{"formula": "GdPt2Cd5", "sg": "Immm", "xc": "r²SCAN", "density [g/cm³]": 10.78, "energy above competing phases [meV/atom]": 35, "cohesive energy [eV/atom]": 3.06, "states at Fermi level [per eV per atom]": 0.40}
{"formula": "CaPd2CuH", "sg": "P4/mmm", "xc": "GGA-PBE", "density [g/cm³]": 7.54, "energy above competing phases [meV/atom]": 159, "cohesive energy [eV/atom]": 3.34, "states at Fermi level [per eV per atom]": 0.20}
{"formula": "Cs3Au3SbP", "sg": "R3m", "xc": "HSE", "calculated least direct gap [eV]": 1.81, "density [g/cm³]": 6.52}
{"formula": "Fe(OH)3", "sg": "P6_3", "xc": "r²SCAN", "calculated least direct gap [eV]": 1.86}
{"formula": "Zr4VSi3", "sg": "I4/mcm", "xc": "GGA-PBE", "calculated band gap [eV]": 0.00}
{"formula": "Cs3NiO2", "sg": "Pnnm", "xc": "r²SCAN+rVV10", "remark": "the magnetic order is undecided", "magnetic moment [μB per atom]": 0.00}
{"formula": "TiTaH3", "sg": "Pmm2", "xc": "r²SCAN", "formation energy [eV per atom]": -0.34}
{"formula": "Ti(SO3)(SO4)", "sg": "R3", "xc": "r²SCAN+rVV10", "hole self-trapping energy [eV]": 1.33, "depth of the self-trapped hole's level [eV]": 2.56}
{"formula": "rock-salt BaTe", "sg": "Fm-3m", "case": "-0.75% uniaxial strain along [001]", "expt.": "unstrained BaTe (Fm-3m): volume 42.62 Å³/atom (diffraction)", "xc": "PET-MAD-S 1.6 (machine-learned potential)", "volume [Å³ per atom]": 43.4}
{"formula": "KNO2", "sg": "Cm", "xc": "r²SCAN", "largest coupling of a longitudinal thickness vibration [%]": 4.5, "largest longitudinal piezoelectric stress coefficient [C/m²]": 0.18}
{"formula": "RbNaCoO3", "sg": "C2/c", "xc": "r²SCAN+U", "calculated least direct gap [eV]": 1.00}
{"formula": "Ra2ThTiO6", "sg": "Fm-3m", "xc": "r²SCANh", "magnetic moment [μB per atom]": 0.00}